According to HSE06 + SOC, electrons in BiInF6 [R-3] has a maximum S²σ/τ at 300 K of 16 ×10¹⁰ W/(m K² s), a maximum S²σ/τ at 600 K of 33 ×10¹⁰ W/(m K² s) and a maximum S²σ/τ at 900 K of 38 ×10¹⁰ W/(m K² s).
At the PET-MAD-S 1.6 (machine-learned potential) level, Pb5GeSn4 [R3m] shows a cell volume per atom of 37 Å³ per atom.
At the HSE06 level, Cr₈N [P4₂/mnm] shows a calculated band gap Eg of 0.0 eV.
According to r2SCAN, HfZr₂TiO₈ [P4̄2m] has a lattice parameter along the a axis of 5.070 Å, a unit-cell edge length c of 5.062 Å, a crystallographic density Dx of 6.849 g/cc and a mean nearest-neighbour distance of 1.995 Å.
According to r2SCAN, La₂Y₂Si₂O [I4/mmm] has a worst-axis resistivity scaling figure of merit ρ0 × λ of 47.6 ×10⁻¹⁶ Ω m² and a spin polarization of the current of 31 %.
At the r2SCAN+rVV10 shifted to the HSE06 gap level, CmH₂Br [R3̄m] shows a long-wavelength refractive index of 2.25, a clamped-ion dielectric permittivity ε(∞) of 5.08, a n at 589 nm of 2.35, a double refraction at long wavelengths of 0.106, a birefringence at 589 nm of 0.139 and a reciprocal dispersive power of 16.
According to HSE06, Mg₃₀ZnFeO₃₂ [P4/mmm] has a magnitude of the largest Fe magnetic moment within atomic spheres of 3.47 μB.
According to r2SCAN, the (331) surface of Nb2TcOs [Fm-3m] has a γ_surf of 2.8 J/m2.
According to HSE06, Ag2PbNiCl8 [P2/m] has a calculated band gap Eg of 0.0 eV.
According to r2SCAN, CaFe₂In₉ [P6/mmm] has a cell volume per atom of 24 Å³ per atom.
At the r2SCAN+rVV10 level, Ba₄PtO [C2/c] shows a Vzz(O) of 1.21 ×10²¹ V/m², an asymmetry parameter of the electric field gradient at O of 0.50, a magnitude of the O quadrupole coupling constant of 0.747 MHz and a highest-frequency O NQR line of 0.215 MHz.
At the r2SCAN level, Ni₂CoSe₄ [C2/m] shows an average Bader charge of Ni of 0.55 e, an average Bader charge of Co of 0.58 e and an average Bader charge of Se of -0.42 e.
At the r2SCAN level, FeGaAl [I4mm] shows a bulk modulus B0 of 123 GPa.
According to r2SCAN + SOC, CaAg₂SnS₄ [I4̄2m] has an intrinsic Seebeck coefficient at 900 K with DOS scattering of -764 μV K⁻¹.
At the r2SCAN level, Mg₇SiN₆ [Ibam] shows a Vzz(Si) of 2.21 ×10²¹ V/m² and an asymmetry parameter of the electric field gradient at Si of 0.19.
At the r2SCAN level, a (210) slab of Cu₄TiTe₄ [P4̄3m] shows a γ_surf of 0.5 J/m2.
According to r2SCAN + SOC, Ca5Te4S [Immm] has a spin splitting ΔEVB of 0.00 meV, a VB spin-splitting coefficient α of 0.00 eV Å, a conduction-band spin splitting of 0.00 meV and a SOC-induced spin-splitting parameter α (conduction band) of 0.00 eV Å.
According to HSE06, an O vacancy in KLi₄NbO₅ [P1̄] (on the 2i (0.42, 0.71, 0.87) site) has a trap level Et − Ev (2+/1+) of 3.28 eV, a trap depth Ec − Et (2+/1+) of 2.31 eV, a trap level Et − Ev (1+/0) of 3.49 eV, a trap depth Ec − Et (1+/0) of 2.10 eV, a trap level Et − Ev (0/1−) of 4.85 eV and a trap depth Ec − Et (0/1−) of 0.75 eV.
According to MACE-MPA-0 (machine-learned potential), B2 CuTi [Pm3̄m] has a cell volume per atom of 15 Å³ per atom. As measured, CuTi (P4/mmm) has a volume of 14.08 Å³/atom (diffraction).
At the r2SCAN level, Hf₂FeCu [Fm3̄m] shows a reflectivity for light of wavelength 450 nm of 43 %, a reflectivity for light of wavelength 550 nm of 47 %, a reflectivity for light of wavelength 633 nm of 51 % and a reflectivity for light of wavelength 650 nm of 51 %.
At the r2SCAN level, Mn5Ge [Amm2] shows a crystallographic density Dx of 6.61 g/cc, a decomposition energy (negative if stable) of 57 meV/atom, a crystal binding energy relative to isolated atoms of 3.39 eV per atom and an electronic DOS g(EF) of 0.55 per eV per atom.
According to r2SCAN, Zr₅AuZn₄ [P4/mmm] has an orbital-resolved DOS at EF for Zr 4d (eV⁻¹ per Zr atom) of 0.59, an orbital-resolved DOS at EF for Au 5d (eV⁻¹ per Au atom) of 0.14 and an orbital-resolved DOS at EF for Zn 3d (eV⁻¹ per Zn atom) of 0.007.
At the r2SCAN level, Na₂CaS₃ [P1̄] shows a formation energy per atom of -1.4 eV per atom.
At the r2SCAN level, NbMo₅ [C2/m] shows a modulus of rigidity of 115 GPa, an elastic modulus of 299 GPa, a Poisson's coefficient ν of 0.31, a crystallographic density Dx of 9.92 g/cc, a bulk modulus of 256 GPa and a universal elastic anisotropy index of 0.34.
According to r2SCAN with HSE06 band edges, interstitial H in SrBiO₃ [C2/c] (remark: further charges may be stable) has a trap level Et − Ev (1+/1−) of 1.09 eV and a trap depth Ec − Et (1+/1−) of 0.30 eV.
At the r2SCAN level, La₅AuSn₃ [P6₃/mcm] shows a formation energy per atom of -0.9 eV per atom.
At the r2SCAN+rVV10 level, CsY5S8 [C2/m] shows a CBM effective mass of 0.71 m_0.
According to revTPSS, BeGeSb₂ [I4̄2d] (remark: doubtful: it includes the strain energy of another functional's geometry) has a formation energy per atom of 0.1 eV per atom.
At the HSE06 level, CaSnC₂O₆ [R3̄] (biaxial ε∥ = +3%, (0001) plane) (remark: doubtful) shows a CBM effective mass of 1.50 m_0.
According to r2SCAN+U, Co-1212 (Sr₂YCu₂CoO₇) has a n(Y 4d) per atom summed over filled states of 1.2, an Y 4d-band center vs. VBM (occupied states) of -3.93 eV, a n(Cu 3d) per atom summed over filled states of 9.2, a Cu 3d-band center vs. VBM (occupied states) of -2.70 eV, a n(Co 3d) per atom summed over filled states of 6.9 and a Co 3d-band center vs. VBM (occupied states) of -4.73 eV.
According to PBEsol, the (001) surface of K2CdGeSe4 [I-42m] (10.2 Å film) has a γ_surf of 0.7 J/m2.
According to r2SCAN, Sc₅Ir₂ [C2/c] has an avg. Bader vol. (Sc) of 14.1 Å³ and an avg. Bader vol. (Ir) of 38.9 Å³.